Computed values

Rb2Co2O5 (space group C2/m)
functional: r2SCAN+U
mass per unit volume: 4.44 g/cm3
Fermi-level density of states: 0.17 per eV per atom

LiPd7 (space group Fm-3m, cubic)
functional: DFT (PBEsol)
mass per unit volume: 10.96 g/cm3
nearest-neighbor distance averaged over all atoms: 2.721 Å
a-axis length: 7.695 Å
mean Pd-site bond distance (CN = 12): 2.721 Å

LaPtTe (space group P63/mmc)
functional: r2SCAN+rVV10
mass per unit volume: 10.09 g/cm3
energy relative to the most stable decomposition products: 170 meV per atom
atomization energy per atom: 5.61 eV/atom
Fermi-level density of states: 0.08 per eV per atom

RbPt2B2 (space group Fddd)
functional: DFT (r2SCAN)
mass per unit volume: 9.98 g/cm3
atomization energy per atom: 5.06 eV/atom
Fermi-level density of states: 0.22 per eV per atom

RbNaZn2P2 (space group Pmma, orthorhombic)
functional: r2SCAN+rVV10
mass per unit volume: 3.59 g/cm3
energy relative to the most stable decomposition products: 47 meV per atom
atomization energy per atom: 2.57 eV/atom

Mn2TiTaO6 (space group R3, rhombohedral)
functional: DFT (r2SCAN)
mass per unit volume: 6.44 g/cm3
atomization energy per atom: 6.26 eV/atom

KOH·2H2O (space group Pmm2, orthorhombic)
functional: DFT (r2SCAN)
mass per unit volume: 1.90 g/cm3
energy relative to the most stable decomposition products: 39 meV per atom
atomization energy per atom: 3.52 eV/atom

senarmontite (Sb2O3)
functional: DFT (PBE)
mass per unit volume: 5.00 g/cm3
energy relative to the most stable decomposition products: -82 meV per atom
atomization energy per atom: 4.23 eV/atom
experimental value: density 5.58 g/cm³ (senarmontite); Sb2O3 (phase not stated): cohesive energy 4.14 eV per atom (heats of formation)

MnSnO4 (space group P2/c, monoclinic)
functional: PBE+U
mass per unit volume: 6.02 g/cm3

Li2MgBeH6 (space group P-1, triclinic)
functional: DFT (r2SCAN)
mass per unit volume: 0.99 g/cm3
energy relative to the most stable decomposition products: 49 meV per atom
atomization energy per atom: 2.55 eV/atom

Rb2NiMnCl6 (space group P4/mmm)
functional: r2SCAN+U+rVV10
mass per unit volume: 3.45 g/cm3

ZnMnO2 (space group I-42d)
functional: DFT (LDA)
mass per unit volume: 5.50 g/cm3
Fermi-level density of states: 0.05 per eV per atom

HgScBr3 (space group P-3)
functional: r2SCAN+rVV10
mass per unit volume: 5.33 g/cm3
energy relative to the most stable decomposition products: 43 meV per atom
atomization energy per atom: 3.40 eV/atom

Y5GaAl2Si7 (space group P-6m2, hexagonal)
functional: DFT (r2SCAN)
mass per unit volume: 4.31 g/cm3
energy relative to the most stable decomposition products: 52 meV per atom
atomization energy per atom: 4.84 eV/atom
Fermi-level density of states: 0.46 per eV per atom

BeVO2(PO4) (space group P1, triclinic)
functional: DFT (r2SCAN)
mass per unit volume: 2.75 g/cm3
energy relative to the most stable decomposition products: 5 meV per atom
atomization energy per atom: 5.78 eV/atom

Ba2FeAlO6 (space group P6_3mc, hexagonal)
functional: r2SCAN+U
mass per unit volume: 5.99 g/cm3
energy relative to the most stable decomposition products: 61 meV per atom

Fe3Co4B (space group Cmcm, orthorhombic)
functional: DFT (PBE)
mass per unit volume: 8.20 g/cm3
energy relative to the most stable decomposition products: 53 meV per atom
atomization energy per atom: 5.23 eV/atom
Fermi-level density of states: 0.78 per eV per atom

Y2CoAlO6 (space group P21/c)
functional: DFT (PBE)
mass per unit volume: 5.71 g/cm3
energy relative to the most stable decomposition products: 36 meV per atom
atomization energy per atom: 6.34 eV/atom

Ta2V3P (space group P63/mmc)
functional: DFT (r2SCAN)
mass per unit volume: 10.54 g/cm3
atomization energy per atom: 6.05 eV/atom
Fermi-level density of states: 0.74 per eV per atom

LiScHf2N4 (space group I-4m2, tetragonal)
functional: DFT (PBEsol)
mass per unit volume: 8.78 g/cm3
Fermi-level density of states: 0.10 per eV per atom

In (space group I4/mmm), at 0.5 GPa
functional: DFT (PBEsol)
mass per unit volume: 7.531 g/cm3
relative volume variation: -1.091 %
experimental value: In (face-centred tetragonal, I4/mmm) at ambient pressure: density 7.31 g/cm³ (293 K)

NaCl-type RhH, no spin
functional: DFT (r2SCAN)
mass per unit volume: 10.72 g/cm3
atomization energy per atom: 3.82 eV/atom
Fermi-level density of states: 1.23 per eV per atom

Mg2Pt2Sn (space group P3m1)
functional: DFT (r2SCAN)
mass per unit volume: 9.88 g/cm3
energy relative to the most stable decomposition products: 23 meV per atom
atomization energy per atom: 4.39 eV/atom
Fermi-level density of states: 0.41 per eV per atom

YThFe4Ge4 (space group P4/mmm)
functional: DFT (r2SCAN)
mass per unit volume: 8.00 g/cm3
atomization energy per atom: 4.87 eV/atom
Fermi-level density of states: 0.265 per eV per atom

Na2MgF4 (space group Cmmm, orthorhombic)
functional: DFT (r2SCAN)
mass per unit volume: 2.59 g/cm3
atomization energy per atom: 4.37 eV/atom

LiCoSbO4 (space group P31m, trigonal)
functional: r2SCAN+U
mass per unit volume: 4.88 g/cm3
energy relative to the most stable decomposition products: 158 meV per atom

TaWAl6 (space group P4/mmm, tetragonal)
functional: DFT (LDA)
mass per unit volume: 7.35 g/cm3
Fermi-level density of states: 0.44 per eV per atom

La4I9Br3 (space group P1, triclinic)
functional: r2SCAN+rVV10
mass per unit volume: 5.40 g/cm3
energy relative to the most stable decomposition products: 25 meV per atom
atomization energy per atom: 4.03 eV/atom

ZrOSe (space group P2_13, cubic)
functional: DFT (r2SCAN)
mass per unit volume: 6.19 g/cm3
energy relative to the most stable decomposition products: 33 meV per atom
atomization energy per atom: 6.30 eV/atom

tetragonal SiS2 (space group I-42d)
functional: DFT (PBEsol)
mass per unit volume: 2.357 g/cm3
nearest-neighbor distance averaged over all atoms: 2.140 Å
a-axis length: 5.493 Å
c-axis length: 8.614 Å
mean Si-site bond distance (CN = 4): 2.140 Å
experimental value: a = 5.42, c = 8.718 Å (diffraction); SiS2 (Ibam): density 2020 kg/m³, or 2.02 g/cm³ (298 K)

BaAgCoF6 (space group I-4, tetragonal)
functional: r2SCAN+U
mass per unit volume: 5.60 g/cm3
energy relative to the most stable decomposition products: 24 meV per atom

TlBr3 (space group I4132)
functional: DFT (r2SCAN)
mass per unit volume: 4.04 g/cm3
energy relative to the most stable decomposition products: 17 meV per atom
atomization energy per atom: 2.10 eV/atom